DFT results

Calculations on Ba<sub>3</sub>NiP<sub>2</sub> [Pnma, no. 62] with r²SCAN+rVV10 yield a modulus of elasticity in shear of 19 GPa and a tensile modulus of 50 GPa.

With r2SCAN meta-GGA, we obtain for AgAsNa<sub>2</sub> [Cmcm, no. 63] (absolute temperature 300 K) a lattice thermal conductivity κ<sub>L</sub> of an individual 100 nm crystallite along the a axis of 0.86 W m-1 K-1, a grain-interior phonon thermal conductivity parallel to b at 100 nm grain size of 0.98 W m-1 K-1 and a κ<sub>L</sub> along c in a single 100 nm grain of 1.6 W m-1 K-1.

Calculations on chlorine interstitial at the NiGe(010)/Ge(001) interface (incorporated dose: 1.55x10^14 at/cm2) with HSE06 hybrid DFT (remark: another sort of site lies lower; a nearly equal site gives another shift; a lone dopant may differ; an idealized interface; the same calculation in r2SCAN failed its lab check) yield a Schottky barrier height for electrons, φ<sub>Bn</sub> of 0.66 eV and a Φ<sub>Bp</sub> of 0.09 eV.

With r2SCAN meta-GGA, we obtain for In<sub>4</sub>Mg<sub>2</sub>Nb [I4/mmm, no. 139] an absorption cross section per unit volume of a small sphere in water from 400 to 700 nm of 10 μm²/μm³ and an absorption cross section per unit volume of a small sphere in water from 700 to 1350 nm of 7.7 μm²/μm³.

Calculations on ordered AgAlS<sub>0.5</sub>Te<sub>0.5</sub>Se [C2, no. 5] ((001) biaxial strain, ε = +0.5%) with r2SCAN meta-GGA yield a V/N of 25 Å³/atom.

Calculations on AgMn2S4 [P2/m] with r2SCAN meta-GGA yield an E<sub>form</sub> of -0.7 eV/atom.

With PBEsol+DMFT, we obtain for LaNiO2 [P4/mmm] (+2.4% uniaxial strain along [001]) a largest screened d-shell local moment in the paramagnetic phase of 0.779 μB and a max. instantaneous d moment of 1.086 μB.

Calculations on a Cr<sub>In</sub> center in ordered In<sub>0.5</sub>Al<sub>0.5</sub>Sb [P-4m2, no. 115] with r²SCAN+rVV10 with HSE06 band edges yield a ZPL (e⁻ capture at q = 0) of 0.73 eV, a reorganization energy for electron capture by the q = 0 defect of 0.10 eV, an E<sub>em</sub> (radiative e⁻ capture, initial charge 0) of 0.63 eV and a free-to-bound emission linewidth at 300 K (electron capture in charge state 0) of 0.17 eV.

With r²SCAN+U, we obtain for Sr6Co3ScO12 [P1] an electric field gradient (EFG) V<sub>zz</sub> at scandium nuclei of -6.59 ×10²¹ V/m², an EFG asymmetry parameter η at the Sc site of 0.03, a Sc quadrupolar coupling constant C<sub>Q</sub> (absolute value) of 35.1 MHz and a highest nuclear quadrupole resonance frequency of scandium of 7.51 MHz.

Calculations on ordered InAs<sub>0.25</sub>P<sub>0.75</sub> [Pm-3m, no. 221] (under uniaxial strain of +2% in the [110] direction) with r2SCAN meta-GGA yield a crystal density of 6.058 g/cm3, a ⟨d<sub>NN</sub>⟩ of 2.766 Å, a shortest bond length from In to its first coordination sphere of 2.766 Å, a longest In bond length in the first coordination shell of 2.788 Å and a mean strain normal to the load axis of -0.589 %.

With r2SCAN meta-GGA, we obtain for N<sub>2</sub>NaNp [C2/m, no. 12] a net magnetization of 0.0 μB/atom.

With r²SCAN+rVV10, we obtain for amorphous C67H33 at 2.654 g/cm³ (remark: a learned potential made the glass; the glass is under strong stress; this method failed its lab check; its conductivities tend to be low) an AF thermal conductivity at 600 K of 2.75 W m-1 K-1.

Experimentally, NiP3Si2 (Imm2) has a = 3.505, b = 11.071, c = 5.307 Å (X-ray diffraction, on the paper's own axes). Calculations on NiP<sub>3</sub>Si<sub>2</sub> [Imm2, no. 44] (under uniaxial strain of +3% in the [100] direction) with r2SCAN meta-GGA yield a unit cell dimension a of 3.613 Å, a cell parameter along the b axis of 11.07 Å, a unit cell dimension c of 5.215 Å, a crystal density of 3.308 g/cm3, a ⟨d<sub>NN</sub>⟩ of 2.210 Å and a shortest bond length from P to its first coordination sphere of 2.184 Å.

Calculations on AlGa<sub>5</sub>P<sub>4</sub>Sb<sub>2</sub> [Pmm2, no. 25] ((001) biaxial strain, ε = +1.5%) with B1WC yield a calculated smallest direct gap of 1.114 eV.

Calculations on YPO<sub>4</sub>·2H<sub>2</sub>O [C2/c, no. 15] with r²SCAN+rVV10 yield a mass-specific isochoric heat capacity at 298 K of 0.745 J/g·K.

Calculations on Y11Al2Ge8 [I4/mmm] with r2SCAN meta-GGA yield a N(E<sub>F</sub>) of 0.37 per eV per atom.

With HSE06 hybrid DFT, we obtain for C14H14AgN5O3 [P2/c] a calculated direct gap E<sub>g</sub>^dir of 3.11 eV and a bandgap calculated with spin–orbit coupling (SOC) of 2.95 eV.

Calculations on BaNpRbS<sub>4</sub> [I4mm, no. 107] with r²SCAN+rVV10 yield an E<sub>form</sub> of -1.8 eV/atom.

Calculations on ordered K<sub>1.5</sub>Na<sub>0.5</sub>Mo<sub>0.5</sub>W<sub>0.5</sub>O<sub>4</sub> [P3m1, no. 156] (under uniaxial strain of -0.5% in the [11-20] direction) with SCAN0 yield a calculated smallest direct gap of 7.390 eV.

With r²SCAN+rVV10, we obtain for a-B<sub>45</sub>C<sub>37</sub>H<sub>18</sub> (density 2.397 g/cm³) (remark: a learned potential made the glass; the glass is under strong stress; this method failed its lab check; its conductivities tend to be low) an AF thermal conductivity at 100 K of 0.448 W m-1 K-1, an AF thermal conductivity at 150 K of 0.803 W m-1 K-1, an AF thermal conductivity at 200 K of 1.13 W m-1 K-1, an AF thermal conductivity at 250 K of 1.40 W m-1 K-1, an AF thermal conductivity at 400 K of 1.94 W m-1 K-1 and an AF thermal conductivity at 500 K of 2.14 W m-1 K-1.

Calculations on vanadium incorporated on the Ta sublattice in wolframite-type gallium orthotantalate with r²SCAN with HSE06 band edges (remark: further charges may be stable) yield a ZPL for capture of a valence-band hole (initial charge state -1) of 3.16 eV, a reorganization energy for hole capture by the q = -1 defect of 0.86 eV, a mean phonon energy of the q → q + 1 hole-capture transition with q = -1 of 72 meV, a Huang–Rhys factor S (lower bound, hole capture, q = -1) of 11.9 and a PL peak position for radiative hole capture by the -1 charge state of 2.30 eV.

Calculations on Bi4As3Se [Pm] with PBEsol+D3(BJ) (remark: doubtful: it includes the strain energy of another functional's geometry) yield an E<sub>form</sub> of -0.1 eV/atom.

With r²SCAN+U+rVV10, we obtain for sanguite (potassium trichloridocuprate(II)) a max. atomic-sphere spin moment m<sub>s</sub> of 0.58 μB and an energy of the most stable non-altermagnetic spin configuration with respect to the most stable altermagnetic one of -7.9 meV per magnetic atom.

With r2SCAN meta-GGA, we obtain for a (100)-oriented surface of Ge<sub>2</sub>Ni<sub>2</sub>Sm [I4/mmm, no. 139] (thickness t = 4.1 Å) a net magnetization of 1.2 μB/atom.

Calculations on Ruddlesden–Popper LaNaO<sub>4</sub>Ti with DD-RSH-CAM with spin-orbit coupling yield a calculated bandgap energy of 5.9 eV.

With r2SCAN meta-GGA, we obtain for Ba16Ag8Sc7GaO32 [I4/mmm] a crystal density of 5.81 g/cm3, an energy above the lowest-energy combination of other phases of 9 meV/atom and a cohesive energy of 5.41 eV/atom.

With r²SCAN with HSE06 band edges, we obtain for a Zn<sub>Sc</sub> center in GaMgO<sub>4</sub>Sc [Imma, no. 74] (remark: further charges may be stable) a trap level E<sub>t</sub> − E<sub>v</sub> (0/1-) of 1.53 eV and a trap depth E<sub>c</sub> − E<sub>t</sub> (0/1-) of 3.25 eV.

Calculations on HfRhRuZn [Pmmm, no. 47] with r2SCAN meta-GGA yield a colour parameter L* of 76, a redness (a*) of -5, a CIELAB b* of 1 and a metric chroma C*<sub>ab</sub> of 6.

Calculations on Al<sub>3</sub>GaMn [Imma, no. 74] ((001) biaxial strain, ε = +0.75%) with DFT (PBEsol) yield a net magnetization of 0.1 μB/atom.

Calculations on AlC<sub>2</sub>PTi<sub>4</sub> [P-6m2, no. 187] with r2SCAN meta-GGA yield an electric field gradient (EFG) V<sub>zz</sub> at aluminum nuclei of -4.62 ×10²¹ V/m², an EFG asymmetry parameter η at the Al site of 0.00, an Al quadrupolar coupling constant C<sub>Q</sub> (absolute value) of 16.4 MHz, a highest nuclear quadrupole resonance frequency of aluminum of 4.91 MHz, an electric field gradient (EFG) V<sub>zz</sub> at carbon nuclei of 0.27 ×10²¹ V/m² and an EFG asymmetry parameter η at the C site of 0.00.

Calculations on a (10-12)-oriented surface of As<sub>3</sub>Si<sub>3</sub>Ti<sub>10</sub> [P-62m, no. 189] with r2SCAN meta-GGA yield a surface energy of 1.8 J/m2.

Calculations on a Cl<sub>S</sub> center in hafnium(IV) sulfide [R-3m, no. 166] (6c site (0, 0, 0.21)) with r²SCAN+rVV10 with HSE06 band edges yield a trap level E<sub>t</sub> − E<sub>v</sub> (1+/0) of 1.80 eV and a trap depth E<sub>c</sub> − E<sub>t</sub> (1+/0) of 0.02 eV.